First-principles data

Crystal	Space group	System	Method	Remark	Result	experimental value
half-Heusler MgPtSb	F-43m	-	r²SCAN, harmonic, at constant volume	-	constant-volume heat capacity at 298 K (r2SCAN, harmonic approximation) 71.1 J/(mol K)	-
Ti$_{7}$P$_{4}$	C2/m	-	r2SCAN	-	distance to the convex hull 0.0 meV per atom; cohesion energy 5.44 eV per atom; total density of states (TDOS) at E$_{F}$ 0.64 per eV per atom; unenhanced Sommerfeld coefficient γ 16.5 mJ/(mol K²); density 4.67 g/cm3	-
SrPt$_{5}$Ga$_{3}$	Cmcm	-	r2SCAN	-	distance to the convex hull 71 meV per atom; cohesion energy 5.05 eV per atom; total density of states (TDOS) at E$_{F}$ 0.34 per eV per atom; unenhanced Sommerfeld coefficient γ 7.20 mJ/(mol K²); density 12.67 g/cm3; heat of formation with spin-orbit effects included -0.719 eV per atom	-
VCr3	Fm-3m	-	r2SCAN	-	minimum optical phonon frequency ω$_{min}$ at the Γ point (imaginary modes negative) 296.7 1/cm; isotropically averaged linear thermal expansion coefficient (TEC) at 300 K 6.183 10⁻⁶/K; Grüneisen parameter at 300 K 1.553; heat capacity C$_{p}$ at 300 K 89.20 J/(mol K); entropy at 298.15 K 86.72 J/(mol K)	-
Hf$_{4}$CO	P2$_{1}$/c	-	r²SCAN, quasi-harmonic to first order, at constant pressure, with the electrons' part, if any	-	r2SCAN-calculated heat capacity Cp at 300 K 132.0 J/(mol K)	-
LuTi$_{2}$Ga$_{4}$	I4/mmm	+2.4% uniaxial deformation along [001]	PBEsol+DMFT	-	Sommerfeld coefficient 17.549 mJ/(mol K²)	-
Y3Ni2IrIn3	P-62m	-	r2SCAN	-	distance to the convex hull 57 meV per atom; cohesion energy 4.59 eV per atom; total density of states (TDOS) at E$_{F}$ 0.84 per eV per atom; unenhanced Sommerfeld coefficient γ 17.73 mJ/(mol K²); density 8.21 g/cm3; heat of formation with spin-orbit effects included -0.589 eV per atom	-
BaMgS$_{2}$	Pmmn	-	r²SCAN+rVV10	-	vibrational contribution to the entropy at 50 K 14.0 J/(mol K); vibrational contribution to the entropy at 100 K 42.4 J/(mol K); vibrational contribution to the entropy at 200 K 92.4 J/(mol K); vibrational contribution to the entropy at 298 K 127.6 J/(mol K); vibrational contribution to the entropy at 600 K 194.4 J/(mol K); vibrational contribution to the entropy at 1000 K 244.8 J/(mol K)	-
Rh$_{7}$Ir$_{5}$	Cmmm	-	r2SCAN	-	distance to the convex hull 4 meV per atom; cohesion energy 6.16 eV per atom; total density of states (TDOS) at E$_{F}$ 1.10 per eV per atom; unenhanced Sommerfeld coefficient γ 31.2 mJ/(mol K²); density 16.72 g/cm3; heat of formation with spin-orbit effects included -0.034 eV per atom	-
ilmenite-type MgGeO3	R-3	-	PBEsol	-	isotropically averaged linear thermal expansion coefficient (TEC) at 300 K 7.494 10⁻⁶/K; Grüneisen parameter at 300 K 1.300; heat capacity C$_{p}$ at 300 K 90.30 J/(mol K); entropy at 298.15 K 71.20 J/(mol K)	linear thermal expansion coefficient 7.77 10⁻⁶/K (333 K, X-ray powder diffraction); MgGeO3 (phase not stated): standard entropy 70.5 J/(mol K) (298 K)
AuAlSe2	P42/m	-	r2SCAN	-	minimum optical phonon frequency ω$_{min}$ at the Γ point (imaginary modes negative) 44.53 1/cm; isotropically averaged linear thermal expansion coefficient (TEC) at 300 K 3.264 10⁻⁶/K; linear thermal expansion coefficient perpendicular to the c axis at 300 K 3.050 10⁻⁶/K; α$_{c}$ at 300 K 3.693 10⁻⁶/K; Grüneisen parameter at 300 K 0.079; heat capacity C$_{p}$ at 300 K 92.36 J/(mol K)	-
TaW2Mo	Imm2	-	PBEsol+DMFT	-	Sommerfeld coefficient 3.536 mJ/(mol K²)	-
Zr$_{2}$BN	Cmcm	-	r²SCAN, harmonic	-	upper-to-lower edge frequency ratio of the lowest phonon band gap (r2SCAN, 1 if no gap) 1.54; zero-point energy (r2SCAN) 66.2 meV per atom; vibrational entropy S$_{vib}$ at 298 K (r2SCAN) 73.2 J/(mol K)	-
ScZrMn$_{17}$	P1	-	r2SCAN	-	distance to the convex hull 69 meV per atom; cohesion energy 3.38 eV per atom; total density of states (TDOS) at E$_{F}$ 0.59 per eV per atom; unenhanced Sommerfeld coefficient γ 26.2 mJ/(mol K²); density 6.05 g/cm3	-
rutile ruthenium oxide (RuO2)	-	-	PBEsol+DMFT	-	Sommerfeld coefficient 13.824 mJ/(mol K²)	Sommerfeld coefficient 5.13 mJ/(mol K²) (from 1.1 to 10 K, from the heat capacity, on a single crystal)
Ba2AgAs	R-3m	-	PBEsol	-	minimum optical phonon frequency ω$_{min}$ at the Γ point (imaginary modes negative) 57.50 1/cm; isotropically averaged linear thermal expansion coefficient (TEC) at 300 K 14.54 10⁻⁶/K; Grüneisen parameter at 300 K 0.907; heat capacity C$_{p}$ at 300 K 99.56 J/(mol K); entropy at 298.15 K 209.00 J/(mol K)	-
ordered Sn$_{0.25}$Si$_{0.75}$	P-6m2	-	r2SCAN	-	minimum optical phonon frequency ω$_{min}$ at the Γ point (imaginary modes negative) 52.53 1/cm; isotropically averaged linear thermal expansion coefficient (TEC) at 300 K 3.671 10⁻⁶/K; linear thermal expansion coefficient perpendicular to the c axis at 300 K 3.583 10⁻⁶/K; α$_{c}$ at 300 K 3.845 10⁻⁶/K; Grüneisen parameter at 300 K 0.553; heat capacity C$_{p}$ at 300 K 21.35 J/(mol K)	-
Pd3Pb2Te	Cmcm	-	r²SCAN, harmonic, at constant volume	-	constant-volume heat capacity at 298 K (r2SCAN, harmonic approximation) 147.0 J/(mol K)	-
ZrCuSi	I4/mmm	-	r2SCAN	-	distance to the convex hull 5 meV per atom; cohesion energy 5.45 eV per atom; total density of states (TDOS) at E$_{F}$ 0.31 per eV per atom; unenhanced Sommerfeld coefficient γ 2.22 mJ/(mol K²); density 6.49 g/cm3	-
TiOBr	Pmmn	-	r²SCAN+U+rVV10	-	constant-volume heat capacity (Cv, 50 K) 15.6 J/(mol K); constant-volume heat capacity (Cv, 100 K) 33.3 J/(mol K); constant-volume heat capacity (Cv, 200 K) 54.6 J/(mol K); constant-volume heat capacity (Cv, 298 K) 63.3 J/(mol K); constant-volume heat capacity (Cv, 600 K) 71.4 J/(mol K); constant-volume heat capacity (Cv, 1000 K) 73.5 J/(mol K)	-
Ag$_{4}$CuSn$_{3}$Se$_{8}$	C2/m	-	r2SCAN	-	distance to the convex hull 35 meV per atom; cohesion energy 3.12 eV per atom; total density of states (TDOS) at E$_{F}$ 0.28 per eV per atom; unenhanced Sommerfeld coefficient γ 10.7 mJ/(mol K²); density 6.93 g/cm3; heat of formation with spin-orbit effects included -0.276 eV per atom	-
Ag3Sn with Pb on 1 of 6 Sn sites	-	-	r2SCAN	-	volume change vs. the unreacted elements -4.92 %; formation enthalpy 0.000708 eV/atom; ΔE vs. competing phases 0.011 eV/atom	-
non-crystalline silicon yttrium oxide (Si$_{0.63}$Y$_{0.37}$O$_{1.815}$)	-	-	r²SCAN+rVV10	a learned potential made the glass	vibrational entropy (300 K) 2.01 k_B per atom; zero-point energy per atom 89.2 meV per atom	-
FeSi (iron monosilicide)	R-3m	-	r2SCAN	-	isotropically averaged linear thermal expansion coefficient (TEC) at 300 K 8.351 10⁻⁶/K; Grüneisen parameter at 300 K 2.001; heat capacity C$_{p}$ at 300 K 42.14 J/(mol K); entropy at 298.15 K 36.92 J/(mol K)	FeSi (P213): linear thermal expansion coefficient 13 10⁻⁶/K (298 K), heat capacity 48.5 J/(mol K) (298 K), standard entropy 11 cal/(mol K) (298 K)
Li$_{5}$NBr$_{2}$	Immm	-	r2SCAN	-	constant-volume heat capacity (Cv, 50 K) 42.4 J/(mol K); constant-volume heat capacity (Cv, 100 K) 84.8 J/(mol K); constant-volume heat capacity (Cv, 200 K) 137.6 J/(mol K); constant-volume heat capacity (Cv, 298 K) 164.0 J/(mol K); constant-volume heat capacity (Cv, 600 K) 188.8 J/(mol K); constant-volume heat capacity (Cv, 1000 K) 195.2 J/(mol K)	-
Th$_{2}$O(PO$_{4}$)$_{2}$ (dithorium oxide phosphate)	Cmce	-	r2SCAN	-	vibrational contribution to the entropy at 50 K 25 J/(mol K); vibrational contribution to the entropy at 100 K 81 J/(mol K); vibrational contribution to the entropy at 200 K 183 J/(mol K); vibrational contribution to the entropy at 298 K 265 J/(mol K); vibrational contribution to the entropy at 600 K 445 J/(mol K); vibrational contribution to the entropy at 1000 K 597 J/(mol K)	-
FeZr$_{4}$Se$_{8}$	C2/m	-	r2SCAN	-	distance to the convex hull 49 meV per atom; cohesion energy 5.07 eV per atom; total density of states (TDOS) at E$_{F}$ 0.32 per eV per atom; unenhanced Sommerfeld coefficient γ 9.6 mJ/(mol K²); density 5.72 g/cm3	-
SrMg$_{2}$O$_{3}$	Immm	-	r2SCAN	-	constant-volume heat capacity (Cv, 50 K) 13.8 J/(mol K); constant-volume heat capacity (Cv, 100 K) 42.6 J/(mol K); constant-volume heat capacity (Cv, 200 K) 91.8 J/(mol K); constant-volume heat capacity (Cv, 298 K) 117.0 J/(mol K); constant-volume heat capacity (Cv, 600 K) 139.8 J/(mol K); constant-volume heat capacity (Cv, 1000 K) 145.8 J/(mol K)	-
Ga$_{4}$PAs$_{2}$Sb	P-4m2	-	PBEsol	-	minimum optical phonon frequency ω$_{min}$ at the Γ point (imaginary modes negative) 53.74 1/cm; isotropically averaged linear thermal expansion coefficient (TEC) at 300 K 6.010 10⁻⁶/K; Grüneisen parameter at 300 K 0.740; heat capacity C$_{p}$ at 300 K 185.68 J/(mol K); entropy at 298.15 K 263.28 J/(mol K)	-
YRuGa$_{4}$	P2$_{1}$/m	-	r2SCAN	-	distance to the convex hull 92 meV per atom; cohesion energy 4.14 eV per atom; total density of states (TDOS) at E$_{F}$ 0.36 per eV per atom; unenhanced Sommerfeld coefficient γ 5.04 mJ/(mol K²); density 7.36 g/cm3	-
Nb4Co5Bi5	I-4	-	r2SCAN	-	vibrational contribution to the entropy at 50 K 46 J/(mol K); vibrational contribution to the entropy at 100 K 153 J/(mol K); vibrational contribution to the entropy at 200 K 335 J/(mol K); vibrational contribution to the entropy at 298 K 462 J/(mol K); vibrational contribution to the entropy at 600 K 697 J/(mol K); vibrational contribution to the entropy at 1000 K 874 J/(mol K)	-
Ti$_{3}$TaN	Pm-3m	-	PBEsol+DMFT	-	Sommerfeld coefficient 7.330 mJ/(mol K²)	-